{"compound": "R-niobium(V) oxide", "space_group": "C2/m, monoclinic", "method": "r2SCAN", "volume [Å³/atom]": 14.0, "expt.": "volume = 14.64 Å³/atom (diffraction)"}
{"compound": "L12 ScPt3", "space_group": "Pm-3m", "method": "PBE", "volume [Å³/atom]": 16.1, "expt.": "volume = 15.50 Å³/atom (diffraction)"}
{"compound": "Ti2ON", "space_group": "P4/mmm", "method": "PBE", "volume [Å³/atom]": 9.7}
{"compound": "Ir2Rh2Os", "space_group": "P63/mmc, hexagonal", "method": "r2SCAN", "volume [Å³/atom]": 14.0}
{"compound": "B2 cobalt aluminide", "space_group": "Pm-3m, cubic", "system": "pressure: 9 GPa", "method": "PET-OMAD-S (machine-learned potential)", "volume [Å³/atom]": 10.7}
{"compound": "titanium monosulfide", "space_group": "R-3m, rhombohedral", "method": "PBE", "volume [Å³/atom]": 15.2, "expt.": "volume = 14.86 Å³/atom (diffraction)"}
{"compound": "S2O3F2", "space_group": "P1, triclinic", "method": "r²SCAN+D4", "volume [Å³/atom]": 17.5}
{"compound": "PdNiSc2", "space_group": "Fm-3m, cubic", "method": "PET-OMAD-S (machine-learned potential)", "volume [Å³/atom]": 16.4}
{"compound": "rock-salt thallium(I) chloride", "space_group": "Fm-3m, cubic", "method": "PBE", "volume [Å³/atom]": 34.7, "expt.": "TlCl (Pm-3m): volume = 29.68 Å³/atom (diffraction)"}
{"compound": "Na2Zn", "space_group": "I4/mcm", "method": "PBEsol+D3(BJ)", "volume [Å³/atom]": 23.6}
{"compound": "ruthenium diselenide", "space_group": "Pnnm, orthorhombic", "method": "PET-OMAD-S (machine-learned potential)", "volume [Å³/atom]": 17.9, "expt.": "RuSe2 (Pa-3): volume = 17.41 Å³/atom (diffraction)"}
{"compound": "Al2AsP", "space_group": "P-4m2, tetragonal", "system": "superlattice with a 4 + 4 repeat", "method": "PET-OMAD-S (machine-learned potential)", "volume [Å³/atom]": 21.6}
{"compound": "B1 strontium sulfide", "system": "pressure: 4 GPa", "method": "CHGNet 0.3.0 (machine-learned potential)", "volume [Å³/atom]": 25.8, "expt.": "SrS (Fm-3m) at ambient pressure: volume = 27.26 Å³/atom (diffraction)"}
{"compound": "SiGe", "space_group": "R-3m, rhombohedral", "method": "RPBE", "volume [Å³/atom]": 22.6}
{"compound": "BaCeF6", "space_group": "Cmme", "method": "r²SCAN+U", "volume [Å³/atom]": 16.7}
{"compound": "CuYBaS3", "space_group": "Cmcm, orthorhombic", "method": "r2SCAN", "volume [Å³/atom]": 23.1}
{"compound": "Ba2MgMoO6", "space_group": "P-3m1", "method": "r2SCAN", "volume [Å³/atom]": 13.6}
{"compound": "ZnMgSe2", "space_group": "P3m1, trigonal", "method": "PET-MAD-S 1.6+D3(BJ) (machine-learned potential)", "volume [Å³/atom]": 24.1}
{"compound": "Cu5Al2B3S10", "space_group": "C222", "method": "PBE", "volume [Å³/atom]": 16.0}
{"compound": "AlTa2B6", "space_group": "R-3m, rhombohedral", "method": "PBEsol", "volume [Å³/atom]": 8.8}
{"compound": "LuAsO3", "space_group": "R-3c, rhombohedral", "method": "r2SCAN", "volume [Å³/atom]": 13.8}
{"compound": "YCaCsF6", "space_group": "F-43m, cubic", "method": "r2SCAN", "volume [Å³/atom]": 19.6}
{"compound": "Cs2BeCl4", "space_group": "P21/m", "method": "r2SCAN", "volume [Å³/atom]": 32.6}
{"compound": "monoclinic copper germanium sulfide", "space_group": "Cc, monoclinic", "method": "r²SCAN+rVV10", "volume [Å³/atom]": 18.1}